Computed values

We ran PBEsol on MoPt3 in #221 (under biaxial strain of +1.5% in the (001) plane, other dimensions fixed) and found that its calculated bandgap is 0.00 eV. When PtW in #51 is calculated with HISS, the calculated bandgap is 0.00 eV. When HfO8Zr3 in #2 is calculated with HSE06, the calculated bandgap is 5.29 eV. When Co3Ir in #187 is calculated with HSE06, the calculated bandgap is 0.00 eV. When F6RhZn in #148 is calculated with HSE06, the calculated bandgap is 2.22 eV. When diarsenic triselenide in #164 (biaxially strained by +1.6% in the (0001) plane) is calculated with HSE06+D3, the calculated bandgap is 0.81 eV. Measurements on unstrained As2Se3 (amorphous) find an optical gap of 1.76 eV (298 K, Tauc gap). We ran r2SCAN on Hf2NbTe6 in #163 and found that its calculated bandgap is 0.00 eV. When CuTa in #62 is calculated with LDA, the calculated bandgap is 0.00 eV. When BiIn4P3 in #215 is calculated with mBEEF, the calculated bandgap is 0.00 eV. We ran HSE06 on Al5Bi3S12 in #230 and found that its calculated bandgap is 2.82 eV. When Al2La3O9Sc in #164 is calculated with HSE06, the calculated bandgap is 4.59 eV. We ran HSE12s on Br3Cd3Sb in #221 and found that its calculated bandgap is 0.00 eV. We ran HSE06 on hexaindium heptasulfide in #11 (uniaxial strain ε = -1.6% along [010]) and found that its calculated bandgap is 0.84 eV. When unstrained In6S7 (P21/m) is measured, the band gap is 0.64 eV (single crystal, electrical conductivity and Hall coefficient against temperature). We ran revTPSS on Na2CdGe2S6 in Cc and found that its calculated bandgap is 2.51 eV. We ran GW (G0W0 from r2SCAN) on NbRhSn half-Heusler and found that its calculated bandgap is 1.02 eV. When chalcopyrite-type zinc tin antimonide (uniaxial strain ε = -2% along [110]) is calculated with HISS, the calculated bandgap is 0.82 eV. When unstrained ZnSnSb2 (chalcopyrite, I-42d) is measured, the band gap is 0.4 eV (298 K).